DFT results

Crystal, Symmetry, System, Method, Remark, Result, lab value
hexagonal Tl2S, "P63mc, #186", -, r2SCAN, -, density 7.70 g/cm³; energy above competing phases 6 meV/atom; cohesive energy 2.80 eV/atom, "Tl2S (R-3): cohesive energy = 2.52 eV per atom (heats of formation); Tl2S (hexagonal, R-3): density = 8 g/cm³"
rhombohedral AgPbF3, "R3c, #161", -, r2SCAN, -, magnetic moment 0.00 μB per atom, -
HgIn2S4, R3m, -, r2SCAN+rVV10, -, density 5.40 g/cm³; energy above competing phases 117 meV/atom; cohesive energy 3.16 eV/atom; states at Fermi level 0.05 per eV per atom, "HgIn2S4 (spinel, Fd-3m): density = 5.815 g/cm³ (X-ray density)"
scheelite-type PbWO4, I41/a, -, evGW0, -, theoretical band gap 5.09 eV, band gap = 3.9 eV (scheelite)
monoclinic Pr2Lu4O9, "Cm, #8", -, HSE06, 4f levels left out, theoretical band gap 4.91 eV, -
cubic Rb2AgSbCl6, "Fm-3m, #225", -, "r2SCAN, averaged at 300 K", -, mean hole mass 0.454 mₑ, -
Pt2CuAl, P3m1, -, PBEsol, -, lowest optical phonon at the zone centre (negative if imaginary) 54.06 cm⁻¹; resistivity from phonons at 300 K (in the basal plane) 4.956 μΩ cm; resistivity from phonons at 300 K (along c) 16.92 μΩ cm; electron-phonon coupling constant λ 0.162; electrons' mean free path at 300 K 20.08 nm, -
monoclinic RbAuBr4, "P21/c, #14", -, HSE06+D3, -, theoretical band gap 2.51 eV, -
cubic ScAuSi, "F-43m, #216", -, r2SCAN, -, volume 19.5 Å³ per atom, ScAuSi (P-6m2): volume = 17.42 Å³/atom (diffraction)
rhombohedral NaYSeTe, "R3m, #160", -, PBE, -, hole mass (harmonic mean over directions) 0.389 m_e, -
monoclinic Ba3Zn2As2O2, "C2/m, #12", -, G0W0 with spin-orbit coupling, -, theoretical band gap 1.44 eV, -
SnGe2N4, I-4, -, r2SCAN, -, formation energy 0.07 eV per atom, -
rhombohedral LiH3F3(PF6), "R3, #146", -, r2SCAN, -, magnetic moment 0.00 μB per atom, -
tetragonal BaPdAl, "P4/nmm, #129", -, r2SCAN+rVV10, -, density 5.49 g/cm³; cohesive energy 4.06 eV/atom; states at Fermi level 0.62 per eV per atom, -
K2ZnGeO4, I-4, -, r2SCAN, -, magnetic moment 0.00 μB per atom, -
LiThMnGe2, P42/mmc, -, r2SCAN, -, magnetic moment 0.69 μB per atom, -
orthorhombic Mo2C, "Pnnm, #58", -, PBE, -, density 9.03 g/cm³; energy above competing phases -57 meV/atom; cohesive energy 6.97 eV/atom; states at Fermi level 0.59 per eV per atom, "Mo2C (hexagonal close-packed, P63/mmc): density = 9.18 g/cm³; Mo2C (β, hexagonal, P63/mmc): cohesive energy = 7.18 eV per atom (atomization energy from thermochemical data at 298 K)"
VF2, Pbcn, -, r2SCAN+U, -, largest atomic moment 2.28 μB; magnetisation 0.00 T; lead of parallel spins over the best other order -12 meV per magnetic atom, -
orthorhombic CoGeF8, "Imm2, #44", -, r2SCAN+U, -, largest atomic moment 2.27 μB; magnetisation 0.00 T; lead of parallel spins over the best other order -6 meV per magnetic atom, -
NaBiCl4, P-1, -, r2SCAN+rVV10, -, magnetic moment 0.00 μB per atom, -
chalcopyrite ZnSnP2, "I-42d, #122", -, r2SCAN+rVV10, -, density 4.57 g/cm³; energy above competing phases -32 meV/atom; cohesive energy 3.33 eV/atom, "density = 4.53 g/cm³ (chalcopyrite, from lattice constants)"
orthorhombic Cs2PdI4, "Immm, #71", -, HSE06, -, theoretical band gap 2.11 eV, -
orthorhombic As2O3, "Ima2, #46", -, PBE, -, density 4.67 g/cm³; energy above competing phases 260 meV/atom; cohesive energy 4.00 eV/atom, "As2O3 (phase not stated): density = 3870 kg/m³, cohesive energy = 4.16 eV per atom (heats of formation)"
3C-SiC, "F-43m, #216", (001) in-plane biaxial strain of -3.6%, PBEsol, -, theoretical smallest direct gap 4.449 eV, "unstrained SiC (cubic, F-43m): smallest direct gap = 6.0 eV (300 K)"
Sn2CO6, C2, -, PBE, -, formation energy -1.21 eV per atom, -
Pb2SnS3, I4/mmm, on the lattice of Pb2SnSe3, r2SCAN, -, mean distance to the nearest neighbour 2.999 Å; mean distance from the S site to its 6 nearest neighbours 3.065 Å, -
cubic Cs2TcBr6, "Fm-3m, #225", -, r2SCAN+rVV10, -, volume 33.4 Å³ per atom, -
delta-Pd2Al3, -, -, rev-vdW-DF2, -, formation energy -0.78 eV per atom, -
orthorhombic CdSbS2Cl, "Pnma, #62", -, r2SCAN, -, magnetic moment 0.00 μB per atom, -
rhombohedral CoMnFe2O6, "R3, #146", -, r2SCAN+U, -, density 5.38 g/cm³, -
tetragonal Nb4NiP, "P4/mcc, #124", -, r2SCAN+rVV10, -, density 8.24 g/cm³; energy above competing phases 59 meV/atom; cohesive energy 6.43 eV/atom; states at Fermi level 0.72 per eV per atom, -
tetragonal MnNiP, "P4/nmm, #129", -, PBE, -, density 6.81 g/cm³; energy above competing phases 28 meV/atom; cohesive energy 4.57 eV/atom; states at Fermi level 0.73 per eV per atom, -